DFT results

DFT-r2SCAN predicts that V₃Mn (space group R3̄m) has a formation energy of -0.07 eV per atom. DFT-HSE06 predicts that Sc on Al's site next to Si on Al's site in wurtzite AlN (space group P63mc) has an Eb for Fermi level at the valence band maximum (positive if bound) of 0.09 eV, an Eb for Fermi level in the middle of the gap (positive if bound) of 0.09 eV, an Eb for Fermi level at the conduction band minimum (positive if bound) of 0.73 eV and an Eb for neutral defects (positive if bound) of 0.57 eV. DFT-r2SCAN gives Cr6RuIr5 (space group Immm) a formation energy of -0.17 eV per atom. r²SCAN+rVV10 gives tungsten dioxide (space group R3m) a net magnetization of 0.00 μB per atom. DFT-r2SCAN predicts that Ca₃Al (space group Pnma) (remark: the magnetic order is undecided) has a maximum on-site magnetic moment of 0.09 μB, a μ_0M_s of 0.08 T and a Fermi-level spin polarization magnitude of 64 %. r²SCAN+rVV10 predicts that a SiO₂(101) (I4̄2d)/α-SeO₂(100) stack has a shortest interfacial contact distance of 1.65 Å. r²SCAN+U shifted to the HSE06 gap predicts that CeYCl₅ (space group P2₁/m) has an index of refraction for b-polarized light (589 nm) of 1.62, a n at 589 nm along the indicatrix axis 37° from the crystallographic c axis of 1.90 and a refractive index at 589 nm for light polarized at 36° to a of 2.18. DFT-r2SCAN gives crystalline Nb on amorphous Al2O3 with 4.5 O/nm² between them (remark: a learned potential made the glass) a work function of the metal surface exposed by separating the interface of 4.659 eV and an unrelaxed work of separation of 2.255 J m⁻². r²SCAN+rVV10 gives C₂₈H₃₄CdN₆O₁₀ (space group P1̄) a formation energy relative to the convex hull of 151 meV/atom, a cohesive energy of the solid of 4.84 eV per atom and a crystal density of 1.69 g cm⁻³. DFT-r2SCAN predicts that TaVMn₂ (space group Pmma) has a Ta-projected spin moment magnitude from a calculation with spin-orbit coupling of 0.30 μB, a V-projected spin moment magnitude from a calculation with spin-orbit coupling of 1.61 μB and a total spin moment (SOC included) of 0.50 μB per formula unit. DFT-r2SCAN gives HfMn (space group Fd-3m) a N_5d(EF) of Hf in states/(eV·Hf atom) of 0.70 and a N_3d(EF) of Mn in states/(eV·Mn atom) of 0.43. DFT-r2SCAN predicts that Pd₈Ge₂Se (space group C2/m) has a worst-axis resistivity scaling figure of merit ρ0 × λ of 25.8 ×10⁻¹⁶ Ω m². DFT-r2SCAN gives SrAgGa₃ (space group I4mm) a volume per atom of 21.3 Å³/atom. DFT-HSE06 gives copper magnesium tin selenide (0 0 1) (space group I4̄) (outermost layer Sn (out of CuSn), subsurface 2 Se, from the bulk band edges) a surface electron affinity of 4.50 eV. DFT-r2SCAN predicts that AgZn2GaO4 (space group I-42m) has a silver 4d occupation number per atom of 9.9, a normalized first moment of the occupied Ag 4d projected density of states about the VBM of -1.72 eV, a zinc 3d occupation number per atom of 9.9, a normalized first moment of the occupied Zn 3d projected density of states about the VBM of -5.12 eV, a gallium 4s occupation number per atom of 0.5 and a normalized first moment of the occupied Ga 4s projected density of states about the VBM of -6.40 eV. r²SCAN+rVV10 predicts that the cadmium–zinc anti-site defect pair in CdZnSe₂ (space group I4̄2d) (charge: 0) has a close anti-site pair energy of 0.13 eV. DFT-PBEsol gives W₂MoCrC₃N (space group P1) a calculated band gap Eg of 0.00 eV. r²SCAN+rVV10 gives BaAg₂Se₂ (space group P3̄m1) an electron mass m* in the basal (ab) plane of 0.15 m₀ and a c-axis electron effective mass of 0.19 m₀. a Pourbaix diagram (r²SCAN, with tabulated energies of ions and oxides) predicts that Mg₂₄HgZn₇O₃₂ (space group P4̄2m) (pH: 7) has a ΔG_pbx (pH 7, 1.23 V) of 0.37 eV per atom, a fraction of atoms, not counting oxygen and hydrogen, that pass into solution or the gas phase at pH 7 and a potential of 1.23 V of 100 % and a volume ratio of oxygen-containing solid products to the parent phase at pH 7 and 1.23 V of 0.0. r²SCAN+U predicts that Sr₁₆Ti₈O₃₁ (space group P1̄) has a N_4d(EF) of Sr in states/(eV·Sr atom) of 0.002, a N_3d(EF) of Ti in states/(eV·Ti atom) of 0.096 and a N_2p(EF) of O in states/(eV·O atom) of 0.002. DFT-r2SCAN predicts that MnCoZn₄ (space group Immm) (lattice fixed to that of MnRuZn₄) has a calculated band gap Eg of 0.00 eV. DFT-r2SCAN gives the (010) surface of MgNi2Sn2 (space group Pmmn) (ending in MgNi2Sn2 over MgNi2Sn2) a WF of 4.27 eV. DFT-HSE06 gives Ba₂SnTe₃ (space group C2/c) (biaxially strained by -1.5% in the (001) plane) a lattice parameter a of 15.08 Å, a length of lattice vector b of 6.849 Å, a cell length c of 9.767 Å, a crystal density of 5.392 g cm⁻³, a mean nearest-neighbour distance of 3.226 Å and a minimum first-shell coordination distance d_min of Ba of 3.429 Å. r²SCAN with spin–orbit coupling predicts that TiRuGa (space group I4mm) has a mL(Ti) with spins along the a direction of -0.007 μB.